With r²SCAN+rVV10, we obtain for SnTe (Pnma) a mean atomic volume of 32 Å³/atom. Measurements on SnTe (Fm-3m) find a volume of 31.55 Å³/atom (diffraction). With r²SCAN, we obtain for FeRuIr2 (P4/mmm) an intraband plasma frequency of 5.05 eV, a r.m.s. Fermi speed of 4.42 ×10⁵ m/s, a ρ0 × λ of 9.20 ×10⁻¹⁶ Ω m², a plasma frequency along the direction where it is lowest of 3.00 eV, a plasma frequency along the direction where it is highest of 5.81 eV and a ρλ along the most favorable axis of 7.17 ×10⁻¹⁶ Ω m². Calculations on a (01-12) slab of Cs2F6KV (R-3m) (top layer F, then 2 Cs, from the bulk band edges) with HSE yield a surface ionization potential of 4.8 eV. Calculations on CB electrons in defect chalcopyrite zinc indium telluride with r²SCAN+SOC yield a thermoelectric power at 300 K and a carrier density of 1e+18 cm⁻³ of -280 uV/K, a thermoelectric power at 300 K and a carrier density of 1e+19 cm⁻³ of -154 uV/K, a thermoelectric power at 300 K and a carrier density of 1e+20 cm⁻³ of -94 uV/K and a thermoelectric power at 300 K and a carrier density of 1e+21 cm⁻³ of -43 uV/K.